Calculated properties

With PBE0, we obtain for La4Cu6MnS10 in P-1 an a of 6.642 Å, a length of lattice vector b of 7.309 Å, a lattice constant c of 8.804 Å, a unit-cell parameter α of 83.51 degrees, a crystallographic angle β of 74.52 degrees and a γ of 89.93 degrees. Calculations on BaPbTa2O6 in P4/mmm with r2SCAN yield an a of 4.073 Å, a lattice constant c of 8.172 Å, a D_calc of 9.829 g/cm3, an avg. NN distance rNN of 2.206 Å, a smallest first-neighbour distance of tantalum of 2.035 Å and a maximum first-shell Ta–neighbour separation r_max of 2.050 Å. Calculations on PbAlO(BO3) in Pnma with HSE06 yield an a of 7.133 Å, a length of lattice vector b of 5.749 Å and a lattice constant c of 7.986 Å. Experimentally, PbAlO(BO3) (Pnma) has a = 6.921, b = 5.713, c = 8.021 Å (295 K, powder neutron diffraction, on the paper's own axes). With r2SCAN, we obtain for Sc3AlO in Pm-3m an a of 4.381 Å, a D_calc of 3.513 g/cm3, an avg. NN distance rNN of 2.372 Å, a smallest first-neighbour distance of oxygen of 2.190 Å and a maximum first-shell O–neighbour separation r_max of 2.190 Å. With r2SCAN, we obtain for HfRu2B2 in I4/mmm (at 8 GPa) an a of 3.694 Å, a lattice constant c of 8.553 Å, a D_calc of 11.44 g/cm3, an avg. NN distance rNN of 2.173 Å, a smallest first-neighbour distance of hafnium of 2.768 Å and a maximum first-shell Hf–neighbour separation r_max of 2.826 Å. With r2SCAN, we obtain for ZnO in I4cm (-3% biaxial strain in the (110) plane) an a of 6.392 Å, a lattice constant c of 5.047 Å, a D_calc of 5.250 g/cm3, an avg. NN distance rNN of 1.888 Å, a smallest first-neighbour distance of oxygen of 1.871 Å and a maximum first-shell O–neighbour separation r_max of 2.006 Å. Measurements on unstrained ZnO (zincite, P63mc) find a density of 5.606 g/cm³. With r2SCAN, we obtain for TaW5Mo2 in I4/mmm an a of 6.355 Å and a lattice constant c of 6.356 Å. Calculations on a Zn(Pt) center in Fe2PtPd in P2/m (1 out of 8) with PBEsol yield an a of 5.334 Å, a length of lattice vector b of 2.663 Å, a lattice constant c of 7.912 Å, an average of the 12 shortest interatomic distances from the doping site of 2.639 Å and a per-atom volume change ΔV/V0 of -0.602 %. Calculations on Rb2CsNbO4 in I-42m with PBEsol yield an a of 6.149 Å, a lattice constant c of 10.35 Å, a D_calc of 3.910 g/cm3, an avg. NN distance rNN of 2.222 Å, a smallest first-neighbour distance of cesium of 3.007 Å and a maximum first-shell Cs–neighbour separation r_max of 3.007 Å. With r2SCAN, we obtain for a Sn(In) center in La3Ir8In in R3m (1 out of 4) an a of 5.431 Å, a lattice constant c of 26.37 Å, an average of the 16 shortest interatomic distances from the doping site of 3.228 Å and a per-atom volume change ΔV/V0 of 0.337 %. Calculations on a Br(O) center in zinc orthosilicate phase II (1 out of 16) with r2SCAN yield an a of 7.174 Å, a lattice constant c of 6.594 Å, an average distance from the dopant atom to the nearest neighboring atom of 2.327 Å and a per-atom volume change ΔV/V0 of 7.089 %. With r2SCAN, we obtain for SrCaNI in P-3m1 (-1% isotropic strain within the (0001) plane) an a of 3.867 Å, a lattice constant c of 15.11 Å, a D_calc of 4.560 g/cm3, an avg. NN distance rNN of 2.747 Å, a smallest first-neighbour distance of strontium of 2.606 Å and a maximum first-shell Sr–neighbour separation r_max of 2.606 Å. Calculations on In5AlP2As4 in P3m1 with r2SCAN yield an a of 4.207 Å and a lattice constant c of 20.82 Å. Calculations on HfTiVSe6 in Cm with r2SCAN+D3(BJ) yield an a of 13.66 Å, a length of lattice vector b of 3.572 Å, a lattice constant c of 8.691 Å, a D_calc of 6.176 g/cm3, an avg. NN distance rNN of 2.550 Å and a cell angle beta (conventional cell) of 107.7 degrees. With r2SCAN, we obtain for Bi2GeO5 in Cmc21 (+2% isotropic strain within the (100) plane) an a of 15.50 Å, a length of lattice vector b of 5.632 Å, a lattice constant c of 5.508 Å, a D_calc of 7.882 g/cm3, an avg. NN distance rNN of 1.957 Å and a smallest first-neighbour distance of oxygen of 1.735 Å. As measured, Bi2GeO5 (Cmc21) has a = 15.667, b = 5.493, c = 5.376 Å (diffraction, on the paper's own axes). With r2SCAN, we obtain for a Si(As) center (site 2 of 3) in Ga6As5Sb in Pmm2 (1 out of 20) an a of 4.046 Å, a length of lattice vector b of 12.20 Å, a lattice constant c of 5.742 Å, an average of the 4 shortest interatomic distances from the doping site of 2.381 Å and a per-atom volume change ΔV/V0 of -0.227 %.